First-principles data

IrI2Cl (space group #12) / r2SCAN+rVV10 / energy above hull 18 meV/atom / cohesive energy 3.32 eV/atom / density 6.68 g/cm³ / formation energy with spin-orbit coupling -0.355 eV/atom
Y3Mg9Ag2 (space group #71) / r2SCAN (remark: metallic, and in good metals electrons carry most of the heat) / bulk over shear modulus 2.90 / longitudinal sound speed 4.47 km/s / transverse sound speed 2.18 km/s / mean sound speed 2.45 km/s / Debye temperature 253 K / minimum lattice thermal conductivity 0.59 W/(m K)
La3AuS6 (space group #2), -2.4% biaxial strain in the (001) plane / HSE06 / lattice constant a 4.454 Å / lattice constant b 6.684 Å / lattice constant c 8.787 Å / density 5.254 g/cm³ / mean distance to the nearest neighbour 2.590 Å / shortest distance from S to its first shell of neighbours 2.351 Å
hR3-calcium disilicide / r2SCAN / phonon energy below which half of the resistivity at 77 K lies 22 meV
LiAcOI2 (space group P4/nmm) / r2SCAN shifted to the HSE06 gap + spin-orbit coupling / onset of direct absorption at 1 per μm 4.79 eV / theoretical onset above band gap 0.85 eV / onset of direct absorption at 10 per μm 5.24 eV / direct absorption at 589 nm 0.00 per μm / efficiency of an ideal solar cell 0.5 μm thick by direct absorption 0.0 %
MoO2Cl2·H2O (space group #31) / r2SCAN+rVV10 / quadrupole coupling size (H) 0.276 MHz / highest NQR line (H) 0.216 MHz / field gradient Vzz (Cl) 14.3 ×10²¹ V/m² / field gradient's asymmetry (Cl) 0.16 / quadrupole coupling size (Cl) 28.3 MHz / highest NQR line (Cl) 14.2 MHz
Li4SrSb2 (space group R-3m), +1.5% shear strain between [1-100] and [0001] / PBEsol / energy relative to the unstrained cell 0.317 meV/atom / shear stress 0.300 GPa
amorphous Ta50Y50 oxide / r2SCAN+rVV10 (remark: a learned potential made the glass; this method failed its lab check; its conductivities tend to be low) / Allen-Feldman thermal conductivity (100 K) 0.411 W/(m K) / Allen-Feldman thermal conductivity (150 K) 0.553 W/(m K) / Allen-Feldman thermal conductivity (200 K) 0.653 W/(m K) / Allen-Feldman thermal conductivity (250 K) 0.725 W/(m K) / Allen-Feldman thermal conductivity (400 K) 0.840 W/(m K) / Allen-Feldman thermal conductivity (500 K) 0.875 W/(m K)
LaNiSn2 (space group #63), (010)-oriented surface / r2SCAN (remark: on (010), next to La) / barrier to splitting gaseous H2 in r2SCAN 0.223 eV / barrier to splitting adsorbed H2 in r2SCAN 0.39 eV / transition-state energy for splitting H2 in r2SCAN 0.22 eV
tungsten oxytetrabromide (space group #79), Se-for-Br substitution / r2SCAN+rVV10 with HSE06 band edges (remark: further charges may be stable) / unpaired electrons (charge +3) 0.00 / unpaired electrons (charge +1) 0.00 / unpaired electrons (charge 0) 1 / unpaired electrons (charge -1) 0.00
ordered In0.25Al0.75Sb0.5As0.5 (space group #156) / PET-MAD-S 1.6 (machine-learned potential) / lowest optical phonon at the zone centre (negative if imaginary) 37.37 cm⁻¹ / mean lattice thermal conductivity at 300 K 14.16 W/(m K) / lattice thermal conductivity across the c axis at 300 K 17.56 W/(m K) / lattice thermal conductivity along the c axis at 300 K 7.356 W/(m K) / mean lattice thermal conductivity at 300 K with a single isotope of each element 14.24 W/(m K)
Os2O2Br5 (space group Cmmm) / r2SCAN+rVV10 / magnetic moment 0.0 μB/atom
wurtzite BP (space group P63mc) / r2SCAN / volume 12 Å³/atom [experimental value: BP (F-43m): volume = 11.77 Å³/atom (diffraction)]
RbAgC2 (space group #123) / r2SCAN / volume 27 Å³/atom
ordered W0.75Mo0.25Ta2 (space group #71), at 16 GPa / HSE06 (remark: without LO-TO splitting) / highest zone-center phonon 242 cm-1
ordered CdS0.5Se0.5 (space group #141), at 2 GPa / HSE06 / lowest optical phonon at the zone centre (negative if imaginary) 48.71 cm⁻¹
CdHg2S3 (space group #36) / PBEsol+D3(BJ) (remark: doubtful: it includes the strain energy of another functional's geometry) / formation energy -0.4 eV/atom
C6H10O3 (space group #145), at 8 GPa / HSE06+D3(BJ) / theoretical smallest direct gap 6.120 eV
Rb3Np3ZrSe8 (space group #166) / r2SCAN+rVV10 / energy above hull 4 meV/atom / cohesive energy 4.73 eV/atom / density 5.71 g/cm³ / formation energy with spin-orbit coupling -1.675 eV/atom
In2GaN2As (space group #156) / PBEsol / bulk modulus 103 GPa
CaMgRuH6 (space group F-43m) / HSE06 / theoretical least direct gap 4.15 eV / theoretical band gap with spin-orbit coupling 4.09 eV
BaRh2GeAs (space group I4mm) / r2SCAN / elastic constant (C11) 153 GPa / elastic constant (C12) 58.5 GPa / elastic constant (C13) 53.5 GPa / elastic constant (C33) 90.4 GPa / elastic constant (C44) 34.8 GPa / elastic constant (C66) 74.5 GPa
Al4CN2O (space group #121), Si-for-C substitution, 1 in 5 / r2SCAN / lattice constant a 4.444 Å / lattice constant c 9.083 Å / mean distance from the doped site to its 4 nearest neighbours 2.230 Å / change in volume per atom 3.828 %
Ra2Fe2O5 (space group #123) / r2SCAN+U / volume 15 Å³/atom